Simulation summary

vdW-DF-cx run on BrHILa (R3m), pressure: 2 GPa finished: lowest optical phonon at the zone centre (negative if imaginary) = 92.61 cm⁻¹
HSE06 run on hexagonal La2O3, Al–N defect pair (Al_La–N_O) (remark: N_O(+4) may not be converged) finished: binding energy (positive if they attract) (Al_La(0) + N_O(+4) → Al_La–N_O(+4)) = 1.49 eV
r2SCAN run on AcNa2NpO6 (P21/c) finished: hole mass (at 3° from the normal to the bc plane) = 3.1 m_e, hole mass (at 3° from c) = 3.9 m_e, hole mass (along b) = 5.5 m_e
PET-OMat-S (machine-learned potential) run on CCr2Mo (Cmcm) finished: volume = 10.6 Å³ per atom
PBEsol run on Br2Cs2I4Nb (I4/mmm) finished: density of states within about 0.4 eV of the Fermi level = 0.749 states/eV per atom
r2SCAN run on LaNi9Si3 (C2/m) finished: colour CIELAB (L*) = 81, colour CIELAB (a*) = -1, colour CIELAB (b*) = 6, colour CIELAB (C*) = 6
r²SCAN+rVV10 run on monoclinic TaON(11-1) with a chalcopyrite AgInTe2(001) overlayer finished: work of separation = 0.480 J/m², shortest distance across = 2.13 Å, interface dipole = 0.484 eV
r²SCAN+U run on O9Ti5 (P1) finished: log moment slope with log volume = -0.01, hydrostatic bulk modulus = 189 GPa
PBEsol run on Ag4BaMg2Zn (R-3m) finished: lowest optical phonon at the zone centre (negative if imaginary) = 38.34 cm⁻¹
r²SCAN+D4 run on BeNaP(101) surface (P4/nmm), 13.0 Å slab finished: surface ionization energy = 4.53 eV
r2SCAN run on Ru3Sn7 (Im-3m), neutral Ru vacancy, Ru-rich finished: unrelaxed formation energy = 1.41 eV, change of net moment = 0.0 μB
r2SCAN run on cubic O3Sm2 finished: bulk modulus = 141 GPa [lab value: bulk modulus 149 GPa (powder, equation of state)]